Computed values

L12 YPt3 (Pm-3m), (001)-plane biaxial strain: +2% by PBEsol (remark: without LO-TO splitting) -> top zone-centre optical mode 200 1/cm
Br8 Mn3 (C2/m) by r2SCAN+rVV10 -> crystal density 4.49 g/cc, decomposition energy ΔE_d (compound minus competing phases) 21 meV atom⁻¹, cohesive energy of the solid 3.02 eV atom⁻¹, N(E_F) 0.36 per eV per atom
Li2Mg5Ge2Te8 (P-3m1) by HSE06 -> computed minimum direct band gap 1.65 eV, computed band gap in the presence of spin-orbit coupling 1.36 eV
RaBiO3 (Fm-3m) by r2SCAN -> total magnetic moment per atom 0.00 μ_B/atom
Li7Nb7O8S6 (P3) by r2SCAN -> crystal density 4.73 g/cc, decomposition energy ΔE_d (compound minus competing phases) 60 meV atom⁻¹
Mg1 Na2 S4 Si1 (I-42m) by r2SCAN -> optical dielectric constant 4.20, lowest optical phonon frequency 75 1/cm, highest phonon frequency at Γ with the non-analytical term correction 555 1/cm, vibrational frequency of sodium moving in phase with its own copies 129 1/cm
B8 Ta9 W2 (Immm) by PBE -> atomic volume 12.2 A^3/atom
Ca1 Cd2 P2 (P-3m1) by PBEsol -> lowest Γ-point phonon frequency excluding acoustic modes (imaginary reported as negative) 76.14 1/cm, Tr(κ_L)/3 at 300 K 3.569 W m⁻¹ K⁻¹, lattice thermal conductivity perpendicular to the c axis at 300 K 3.841 W m⁻¹ K⁻¹, c-axis lattice thermal conductivity at 300 K 3.025 W m⁻¹ K⁻¹, Tr(κ_L)/3 at 300 K with zero isotopic mass variance 3.618 W m⁻¹ K⁻¹
stishovite (silica) (P42/mnm), -3.6% uniaxial strain parallel to [110] by AM05 -> computed min. direct gap 5.445 eV; vs measured: unstrained SiO2 (P42/mnm): optical gap 8.75 eV (single crystal, 290 K, optical absorption threshold)
hexavanadium tridecaoxide (C2/m) by r2SCAN -> crystal density 3.95 g/cc, cohesive energy of the solid 6.01 eV atom⁻¹; vs measured: density 3.9 g/cm³ (monoclinic)
Ag1 Cu1 I2 (P-4m2) by r2SCAN+D4 -> E_f -0.21 eV atom⁻¹
Ga2 Ge1 Mg6 (P-62m) by r2SCAN -> crystal density 3.27 g/cc, decomposition energy ΔE_d (compound minus competing phases) 52 meV atom⁻¹, cohesive energy of the solid 2.37 eV atom⁻¹, N(E_F) 0.31 per eV per atom
La1 Rh2 Si2 (I4/mmm), fixed LaCu2Si2 cell by r2SCAN -> ρ_0λ along c 11.68 10⁻¹⁶ Ω m²
RaAsS3 (R-3m) by r2SCAN+rVV10 -> E_f -1.10 eV atom⁻¹
Bi1 La1 Mo1 O6 (Pcca) by r2SCAN+U -> total magnetic moment per atom 0.00 μ_B/atom
Cl2 K4 O1 (C2/m) by r2SCAN -> computed minimum direct band gap 2.29 eV
half-Heusler MnIrSb (F-43m) by r2SCAN -> atomic volume 19.1 A^3/atom
B2 AuZn, (001)-plane biaxial strain: -0.8% by PBEsol -> computed VBM–CBM gap 0.00 eV; vs measured: unstrained AuZn (CsCl type, Pm-3m): band gap 0 eV (a metal, no gap)
ordered AlP0.5Sb0.5 (R3m), (11-20)-oriented surface, 4.1 Å thick by PBEsol -> surface EA 3.77 eV
copper antimony disulfide (Pnma) by HSEsol -> total magnetic moment per atom 0.00 μ_B/atom
ordered PbI1.5Br0.5 (P21/m), share: 15 by r2SCAN0 with 15% exact exchange -> E_g (r2SCAN0, 15% HF exchange) 3.35 eV
In1 Rb1 Te2 (I4/mcm) by WC -> average electron effective mass 0.28 m_0
Ni2 Sc1 Y2 (R-3) by BEEF-vdW -> crystal density 5.29 g/cc, N(E_F) 1.03 per eV per atom
C3 Ta2 Zr1 (I4/mmm) by r2SCAN -> atomic volume 11.7 A^3/atom
Ag1 Au2 N1 (P4/mmm) by PBEsol -> crystal density 11.24 g/cc, avg. NN distance r_NN 2.114 Å, a-axis lattice constant 4.192 Å, lattice parameter c 4.338 Å, average nearest-neighbor distance at the 2-coordinate Au site 2.096 Å
LiPd4InSi (P4/mmm) by r2SCAN -> crystal density 8.85 g/cc, cohesive energy of the solid 4.21 eV atom⁻¹, N(E_F) 0.219 per eV per atom
H4 O3 Sr1 (Pmc21), (100)-plane biaxial strain: +1.6% by PBE+D3(BJ) -> a-axis lattice constant 3.640 Å, b 6.229 Å, lattice parameter c 6.735 Å, crystal density 3.037 g/cc, avg. NN distance r_NN 1.195 Å, shortest H nearest-neighbour distance 0.975 Å
AgLiS (Cmcm), (100) surface, 4.5 Å film by PBE (remark: doubtful: it includes the strain energy of another functional's geometry) -> surface energy γ 0.33 J/m^2
Ce1 Fe1 Rh6 (P4/mmm) by r2SCAN -> crystal density 11.27 g/cc, decomposition energy ΔE_d (compound minus competing phases) 48 meV atom⁻¹, cohesive energy of the solid 5.50 eV atom⁻¹, N(E_F) 0.64 per eV per atom
Cs2Mg(TeO3)2 (P-3m1) by r2SCAN+rVV10 -> crystal density 4.99 g/cc, decomposition energy ΔE_d (compound minus competing phases) 68 meV atom⁻¹, cohesive energy of the solid 4.05 eV atom⁻¹
Cu1 Ru1 Ta2 (P4mm) by PET-OMAD-S (machine-learned potential) -> atomic volume 15.1 A^3/atom
Cd2 Ni3 S2 (R-3m) by PBEsol -> crystal density 7.07 g/cc, N(E_F) 0.40 per eV per atom